Simulation summary

compound; symmetry; system; theory; result; lab value
HfSiTe; P4/nmm; -; r2SCAN+rVV10, harmonic; "upper-to-lower edge frequency ratio of the lowest phonon band gap (r2SCAN, 1 if no gap) 1.11; zero-point energy (ZPE) calculated with r2SCAN 33.4 meV atom⁻¹; vibrational entropy S_vib at 298 K (r2SCAN) 98.1 J/(mol K)"; -
Cd₂MgS₃; Imm2, no. 44; -; PET-OMAD-S (machine-learned potential); "frequency of the lowest Γ-point optical mode (negative values denote imaginary frequencies) 51.33 cm-1; average linear thermal expansion coefficient at 300 K 3.812 ×10⁻⁶ K⁻¹; mean Gruneisen parameter ⟨γ⟩ (300 K) 0.423; Cp at 300 K 136.86 J/(mol K); S(298.15 K) 199.08 J/(mol K)"; -
β-GaN; -; -; PET-OMAD-S (machine-learned potential); "average linear thermal expansion coefficient at 300 K 4.116 ×10⁻⁶ K⁻¹; mean Gruneisen parameter ⟨γ⟩ (300 K) 0.850; Cp at 300 K 35.92 J/(mol K); S(298.15 K) 33.52 J/(mol K)"; "GaN (2H, P63mc): linear thermal expansion coefficient 5.6 10⁻⁶/K; GaN (P63mc): heat capacity 35.16 J/(mol K) (300 K, handbook value), standard entropy 36.4 J/(mol K) (at 298 K, by low-temperature heat-capacity calorimetry)"
Li₇Cr₂O₆F₃; C2/m, no. 12; -; harmonic phonons (r2SCAN+U, with PBEsol+U's Born charges); "centroid of the r2SCAN+U phonon DOS 379 cm-1; highest lattice vibrational frequency from r2SCAN with a Hubbard U correction 747 cm-1; zero-point energy (r2SCAN+U) 70.5 meV atom⁻¹; phonon heat capacity at 298 K in the harmonic approximation (r2SCAN+U) 338 J/(mol K)"; -
Th5Bi3Sb; P63/mcm; -; PBEsol, quasi-harmonic to first order, at constant pressure, with the electrons' part, if any; Cp at 300 K (PBEsol) 229.5 J/(mol K); -
B₂NP; P3m1, no. 156; -; PBEsol; "frequency of the lowest Γ-point optical mode (negative values denote imaginary frequencies) 265.8 cm-1; average linear thermal expansion coefficient at 300 K 4.215 ×10⁻⁶ K⁻¹; in-plane (⊥ c) coefficient of linear thermal expansion at 300 K 5.645 ×10⁻⁶ K⁻¹; mean Gruneisen parameter ⟨γ⟩ (300 K) 1.114; Cp at 300 K 53.00 J/(mol K); S(298.15 K) 32.564 J/(mol K)"; -
LiAlO₂; P3̄m1, no. 164; -; r2SCAN, harmonic; "upper-to-lower edge frequency ratio of the lowest phonon band gap (r2SCAN, 1 if no gap) 1; zero-point energy (ZPE) calculated with r2SCAN 84.8 meV atom⁻¹; vibrational entropy S_vib at 298 K (r2SCAN) 47.2 J/(mol K)"; LiAlO2 (phase not stated): standard entropy 53.3 J/(mol K) (298 K)
Zr₃S; P6̄m2, no. 187; -; PET-OMAD, quasi-harmonic to first order, at constant pressure (on a structure that the potential relaxed and DFT didn't); molar heat capacity Cp at 300 K using a machine-learning force field 93.2 J/(mol K); -
LiLaTiO4; I-4; -; PBEsol, harmonic, at constant volume; PBEsol harmonic phonon heat capacity CV at 298 K 132.3 J/(mol K); -
Ba₂AuBi; Fm3̄m, no. 225; element: Au; PBEsol, harmonic, at constant volume; PBEsol harmonic phonon heat capacity CV at 298 K 98.8 J/(mol K); -
MgGa; Pm3̄m, no. 221; -; PBEsol, harmonic; "upper bound over lower bound of the lowest phononic bandgap from DFT-PBEsol (taken as 1 without a gap) 1.39; PBEsol zero-point energy 26.4 meV atom⁻¹; vibrational contribution to the entropy at T = 298 K from DFT-PBEsol 78.4 J/(mol K)"; -
GeOsS; Pmn2₁, no. 31; -; PBEsol, harmonic; "upper bound over lower bound of the lowest phononic bandgap from DFT-PBEsol (taken as 1 without a gap) 1.23; PBEsol zero-point energy 44.8 meV atom⁻¹; vibrational contribution to the entropy at T = 298 K from DFT-PBEsol 76.8 J/(mol K); PBEsol harmonic phonon heat capacity CV at 298 K 66.0 J/(mol K)"; -
Ca₂Pb₇F₁₈; P4₂/mnm, no. 136; -; a learned potential, harmonic, at constant volume, on a structure that the potential relaxed and DFT didn't; MLIP harmonic CV(298 K) 626 J/(mol K); -
Ca₅La₄Pd₆; R3, no. 146; -; PET-OMat, quasi-harmonic to first order, at constant pressure, on a structure that the potential relaxed and DFT didn't; molar heat capacity Cp at 300 K using a machine-learning force field 374 J/(mol K); -
hcp Sc; P63/mmc; -; PET-OMAD-S (machine-learned potential); "frequency of the lowest Γ-point optical mode (negative values denote imaginary frequencies) 135.3 cm-1; average linear thermal expansion coefficient at 300 K 8.464 ×10⁻⁶ K⁻¹; mean Gruneisen parameter ⟨γ⟩ (300 K) 0.733; Cp at 300 K 23.98 J/(mol K); S(298.15 K) 34.72 J/(mol K)"; linear thermal expansion coefficient 10.26 10⁻⁶/K (hcp (α), 298 K, average over directions), Grüneisen parameter 1.17 (hcp, lattice part, thermal expansion and heat capacity), heat capacity 25.52 J/(mol K) (hexagonal), standard entropy 8.28 cal/(mol K) (α, 298 K)
ErMg3; Fm-3m; -; PBEsol, quasi-harmonic to first order, at constant pressure, with the electrons' part, if any; Cp at 300 K (PBEsol) 97.6 J/(mol K); -